First-principles data

Q: What does r2SCAN give for FrIn3 in I-4m2?
A: The energy above hull is 0.0 meV/atom, the density is 6.46 g/cm³ and the formation energy with spin-orbit coupling is -0.258 eV/atom.

Q: What does G₀W₀@r²SCAN, before the exciton give for Zn2SiO4-IV?
A: The theoretical band gap by G0W0, before the exciton is 5.62 eV.

Task: estimate the r²SCAN with HSE06 band edges result for a Sr monovacancy in Ba2SrSeO6 in Fm-3m.
Answer: unpaired electrons (charge +2) 2, unpaired electrons (charge +1) 1, unpaired electrons (charge 0) 0.00 and unpaired electrons (charge -2) 0.00

When TbVO4 (I41/amd) is measured, the C66 is 13.1 GPa.
Q: What does r²SCAN0 give for TbVO4 in I4_1/amd?
A: The elastic constant C33 is 350 GPa, the elastic constant C44 is 52.6 GPa and the elastic constant C66 is 17.3 GPa.

Q: What does r²SCAN with HSE06 band edges give for Be on the Al site in tetragonal Al2S3 (Wyckoff position 8e (0, 0.25, 0.2), at the chemical potential limit most favorable to the defect) (remark: further charges may be stable)?
A: The formation energy with Fermi level at valence band top (charge +1) is 1.96 eV, the formation energy with Fermi level at valence band top (charge 0) is 1.02 eV and the formation energy with Fermi level at valence band top (charge -1) is 1.56 eV.

Q: What does r2SCAN give for CaTi2O4-type MgAl2O4?
A: The quadrupole coupling size (Al) is 6.68 MHz and the highest NQR line (Al) is 1.96 MHz.

Task: estimate the PET-MAD-S 1.6+D3(BJ) (machine-learned potential) result for C4F6 in R-3m (under 1.5 GPa pressure).
Answer: volume 12 Å³ per atom

Q: What does HSE06+BSE give for BaCa5O6 in C2/m (lattice parameters set to BaSr5O6 values)?
A: The refractive index at 589 nm with excitons is 2.036.

Q: What does r2SCAN give for Na2SrSnI6 in R3?
A: The lowest optical phonon at the zone centre (negative if imaginary) is 34.80 cm⁻¹, the mean electronic relative permittivity is 3.978, the long-wavelength refractive index (mean over directions) is 1.995 and the birefringence (extraordinary less ordinary index) is 0.008.

Q: What does r²SCAN with HSE06 band edges give for Si on Al's site in GaAl3P4 in P-43m (in the growth that favours it most)?
A: The formation energy with Fermi level in mid gap is -0.07 eV.

Task: estimate the BEEF-vdW result for a neutral S-on-Ge antisite defect (site 7 of 7) in Ge7S2SeTe4 in Cm (42-atom cell, chemical potentials of the pure elements) (remark: doubtful: it includes the strain energy of another functional's geometry).
Answer: defect formation energy 1.0 eV

Q: What does PBEsol give for Ag4Cd2Si2SeS7 in Pm?
A: The mean electron mass is 0.17 electron masses.